First-principles data

With HSE06, we obtain for langasite-type Ca$_3$Ga$_3$TaSi$_2$O$_{14}$ a computed least direct gap of 5.99 eV, a density of 4.60 g/cm³ and an energy above competing phases of -6 meV/atom. As measured, it has a density of 4.63 g/cm³ (langasite type, single crystal, 298 K).

With HSE06, we obtain for HgZnSe$_2$ (space group I$\bar{4}$2d) a computed least direct gap of 0.96 eV and a computed band gap with spin-orbit coupling of 0.84 eV.

With HSE06, we obtain for Cs3LaF7 (space group Cm) a computed least direct gap of 1.76 eV.

Calculations on La2CdPdO6 (space group P21/c) with HSE06 yield a computed least direct gap of 2.95 eV and a computed band gap with spin-orbit coupling of 2.91 eV.

Calculations on AcZrSbO$_6$ (space group P$\bar{3}$1c) with r²SCAN yield a computed least direct gap of 4.12 eV and a computed band gap with spin-orbit coupling of 4.06 eV.

With HSE06, we obtain for YAgTeS (space group P21) a computed least direct gap of 1.48 eV, a computed band gap with spin-orbit coupling of 1.38 eV and a computed least direct gap with spin-orbit coupling of 1.41 eV.

With HSE06, we obtain for TlInSn$_2$Br$_6$ (space group R3) a computed least direct gap of 3.49 eV, a computed band gap with spin-orbit coupling of 3.13 eV and a computed least direct gap with spin-orbit coupling of 3.30 eV.

With r²SCAN, we obtain for CdSbO$_2$I (space group P2$_1$/m) a computed least direct gap of 2.23 eV and a computed band gap with spin-orbit coupling of 1.77 eV.

Calculations on BaLaSb$_2$Te$_6$ (space group P2$_1$/c) with HSE06 yield a computed least direct gap of 0.86 eV, a computed band gap with spin-orbit coupling of 0.38 eV and a computed least direct gap with spin-orbit coupling of 0.79 eV.

Calculations on ZnSnS2 (space group Pnma) with HSE06+D3 yield a computed least direct gap of 2.60 eV, a computed band gap with spin-orbit coupling of 2.12 eV, a density of 4.78 g/cm³ and an energy above competing phases of 55 meV/atom.

Calculations on Zn$_2$GeP$_2$Te (space group I$\bar{4}$m2) with HSE06 yield a computed least direct gap of 0.73 eV.

Calculations on monoclinic NaSbS$_2$ (structure relaxed at the r²SCAN level) with G₀W₀@r2SCAN, plus r2SCAN's shift by spin-orbit coupling yield a computed least direct gap of 1.90 eV. As measured, NaSbS2 (alloy, Fm-3m) has a smallest direct gap of 2.0 eV (film, optical absorption).